DFT results

silver phosphate (Ag3PO4) (space group P-3m1, #164), [11-20] axis strained uniaxially by +0.5%
functional: HSE06
calculated smallest direct gap: 2.402 eV
total energy per atom referenced to zero strain: 0.075 meV per atom
longitudinal stress in uniaxial tension (+) or compression (−): 0.329 GPa

MnIn2F8 (space group C2/m, #12)
functional: r2SCAN+U
electron effective mass: 0.51 m0

BaSr3Si2 (space group Pmc21, #26)
functional: r²SCAN
cell volume per atom: 34.8 Å³ per atom

InAl4SbAs4 (space group R3m)
functional: r²SCAN
E_form: -0.48 eV per atom

Mg5ZnS2Te4 (space group P3m1, #156), (0001) in-plane biaxial strain of +2.4%
functional: HSE06
cell volume per atom: 30.0 Å³ per atom

AuIn5Te8 (space group C2, #5), absolute temperature 600 K
functional: r2SCAN+rVV10
median mean free path of heat-carrying phonons: 15 nm
thermal-conductivity-weighted median phonon group velocity: 1.3 km s⁻¹
median heat-carrier lifetime: 8.8 ps

CaLaN4 (space group C2, #5)
functional: r²SCAN
second-order elastic constant C44: 47.1 GPa
second-order elastic constant C55: 44.0 GPa
second-order elastic constant C66: 32.9 GPa
second-order elastic constant C15: -32.7 GPa
second-order elastic constant C25: 12.5 GPa
second-order elastic constant C35: -10.2 GPa

FeCo2Ga (space group Fm-3m), +1.6% biaxial strain in the (001) plane
functional: HSE03
density of states within about 0.2 eV of the Fermi energy: 0.689 states/eV per atom
spin polarisation near the Fermi level: -63.36 %
largest atomic spin magnetic moment: 3.253 μB
total energy per atom referenced to zero strain: 0.657 meV per atom
average in-plane stress (σxx + σyy)/2 (tensile > 0): 2.385 GPa

BaLa2ZnS5 (space group I4/mcm, #140), p-type carriers
functional: r2SCAN + SOC
Seebeck coefficient at 900 K and a carrier concentration of 1e+18 cm⁻³: 703 uV/K
Seebeck coefficient at 900 K and a carrier concentration of 1e+19 cm⁻³: 505 uV/K
Seebeck coefficient at 900 K and a carrier concentration of 1e+20 cm⁻³: 310 uV/K
Seebeck coefficient at 900 K and a carrier concentration of 1e+21 cm⁻³: 134 uV/K

barium orthosilicate (Ba2SiO4) (space group Fddd, #70), keeping the Sr2SiO4 lattice
functional: DD-r2SCANH
calculated smallest direct gap: 7.604 eV

Ga8SbAs7 (space group F-43m)
functional: r²SCAN
4s orbital population per Ga atom (occupied states): 1.1
occupied Ga 4s band centre relative to the VBM: -7.04 eV
4p orbital population per Ga atom (occupied states): 1.9
5s orbital population per Sb atom (occupied states): 1.4
occupied Sb 5s band centre relative to the VBM: -9.37 eV
5p orbital population per Sb atom (occupied states): 3.4

TiTaGe (space group I4/mmm, #139)
functional: SevenNet-0 (machine-learned potential)
elastic stiffness coefficient c44: 48.80 GPa
Poisson's ratio (Hill): 0.368
longitudinal sound speed in the polycrystalline material: 4.802 km s⁻¹
isotropic aggregate VS: 2.192 km s⁻¹
Debye temperature derived from elastic moduli: 285.0 K

LaRhSbO6 (space group P312, #149)
functional: PBEsol+U
maximum longitudinal piezoelectric coefficient e33*: 0.33 C/m²
longitudinal piezoelectric d constant maximised over direction: 3.8 pC/N
maximum shear piezoelectric coefficient d: 8.3 pC/N
magnitude of the hydrostatic piezoelectric coefficient dh: 0.0 pC/N
maximum longitudinal piezoelectric voltage coefficient g33*: 24.4 mV m/N
max. thickness-mode k²: 0.3 %

MoRu4Ga3 (space group I4/mmm, #139)
functional: r²SCAN
optical absorption per unit volume of a small spherical particle in water between 400 and 700 nm: 7.3 μm²/μm³
optical absorption per unit volume of a small spherical particle in water between 700 and 1350 nm: 2.8 μm²/μm³

Cu2ZnSnS4 (space group P-42c), electrons
functional: r2SCAN + SOC
remark: The undoped crystal's own electrons and holes change the coefficient by 10 μV/K or more up to 10¹⁸ per cm³ at 600 K and up to 10¹⁹ at 900 K, and the second set's often at heavier doping and lower temperature too. Those values hang on the gap, and on giving electrons and holes the same relaxation time. r2SCAN usually makes a gap too narrow. HSE06 gives these bands a gap of 1.28 eV
Seebeck coefficient at 300 K and a carrier concentration of 1e+18 cm⁻³: -232 uV/K
Seebeck coefficient at 300 K and a carrier concentration of 1e+19 cm⁻³: -86 uV/K
Seebeck coefficient at 300 K and a carrier concentration of 1e+20 cm⁻³: -41 uV/K

Cu3AsS4 (space group R3m, #160)
functional: r²SCAN
E_form: -0.12 eV per atom
measured: Cu3AsS4 (Pmn21): formation enthalpy = -172.2 kJ/mol (powder, 298 K, EMF)

BaBe2Si2O7 (space group Pmn21, #31)
functional: r²SCAN
remark: signs depend on the cell's orientation
second-order nonlinear coefficient d33: 0.84 pm/V
second-order nonlinear coefficient d32: -0.56 pm/V
second-order nonlinear coefficient d31: -0.33 pm/V

HfNbC2 (space group I41/amd, #141)
functional: r²SCAN
net spin moment: 0.00 μ_B/atom

CoPt6Cu (space group P4/mmm, #123)
functional: r²SCAN
worst-axis ρ0λ: 8.88 ×10⁻¹⁶ Ω m²

BiGeSbO6 (space group P312, #149)
functional: r²SCAN
second-order elastic constant C11: 307 GPa
second-order elastic constant C12: 138 GPa
second-order elastic constant C13: 101 GPa
second-order elastic constant C33: 191 GPa
second-order elastic constant C44: 77.2 GPa
second-order elastic constant C15: 27.0 GPa

K3Y2BiO6 (space group C2/m, #12)
functional: r²SCAN
hole band mass in a direction inclined at 18° to [100]: 2.5 m0
mh* (∥ b): 3.4 m0
mh* (18° from c*): 15 m0

Sr3Lu4O9 (space group R32)
functional: GW (G0W0 from r2SCAN)
Z_VBM: 0.77
QP weight at the CBM: 0.84

Ti6V7 (space group R-3m)
functional: r²SCAN
cell volume per atom: 15.1 Å³ per atom

MnNiPd2 (space group P4/mmm)
functional: r²SCAN
reflectance dip wavelength: 660 nm
dip reflectance: 52 %